DFT results

* AuZnSn2 (R3m): r2SCAN color coordinate L* 88, a* (CIELAB colour) 2, CIE 1976 b* coordinate -3, metric chroma C*ab 3
* K2Te3 (Pnma), Te-site As, 4c site (0.38, 0.25, 0.19), most favorable growth conditions for this defect: r2SCAN+rVV10 with HSE06 band edges (remark: further charges may be stable) formation energy in the 0 charge state with the Fermi level at the valence band maximum 0.48 eV, formation energy in the -1 charge state with the Fermi level at the valence band maximum 1.41 eV
* Hg2BC2 (I4/mmm): HSE12 lowest ω_opt(Γ) (< 0 if imaginary) 49.56 1/cm
* K2IrOs3O12 (C2): HSE06 highest Os on-site moment magnitude within atom-centered spheres 0.83 Bohr magnetons, highest Ir on-site moment magnitude within atom-centered spheres 0.24 Bohr magnetons, highest O on-site moment magnitude within atom-centered spheres 0.11 Bohr magnetons
* Cd2OSe (I-42d), at 300 kelvin: r2SCAN κ_lat (a axis) 3.3 W/m-K, lattice thermal conductivity along [010] 3.3 W/m-K, lattice part of the thermal conductivity along c 3.1 W/m-K
* ordered BeCd0.5Hg0.5Se2 (I-4): PBEsol+SOC (remark: without LO-TO splitting) highest Γ-point phonon frequency 501 1/cm
* hexagonal diamond (C): SevenNet-0 (machine-learned potential) atomic volume 5.7 Å³/atom [measured: volume = 5.66 Å³/atom (diffraction)]
* NbIn (P21/m): r2SCAN average volume of niobium atoms by Bader partitioning 18.4 Å^3, average volume of indium atoms by Bader partitioning 20.9 Å^3
* Ca2Sc2O5 (P4/mmm): SCAN+rVV10 effective mass of electrons 0.77 m_0
* MgFeF4 (P-1): r2SCAN+U elastic stiffness C11 146 GPa, elastic stiffness C12 42.3 GPa, elastic stiffness C13 74.0 GPa, elastic stiffness C22 88.8 GPa, elastic stiffness C23 45.9 GPa, elastic stiffness C33 165 GPa
* tetragonal NbIr(100)/orthorhombic Bi2Al4O9(010) interface: r2SCAN+rVV10 (remark: this method failed a lab check: work of separation) work of separation 2.51 J/m2
* Zr3RhAu2Zn3 (P-62m): r2SCAN electronic density of states N(EF) with SO coupling 0.53 per eV per atom
* KCaBeCl5 (C2/c): r2SCAN+rVV10 number of 3p electrons per potassium atom in filled states 6.0, centre of gravity of the occupied K 3p states with respect to the top of the valence band -10.96 eV, number of 3p electrons per chlorine atom in filled states 5.6, centre of gravity of the occupied Cl 3p states with respect to the top of the valence band -1.10 eV
* Hf3ScP4 (P3m1): SevenNet-l3i5 (machine-learned potential) isotropic shear modulus μ (Hill approximation) 59.94 GPa, VRH-averaged elastic modulus E 156.3 GPa, C11 193.2 GPa, C12 85.46 GPa, C13 109.0 GPa, C33 210.2 GPa
* Ni14SiP (P4/mmm): r2SCAN g(EF) 1.27 per eV per atom
* CeMgAg (P-62m): r2SCAN atomic volume 25.6 Å³/atom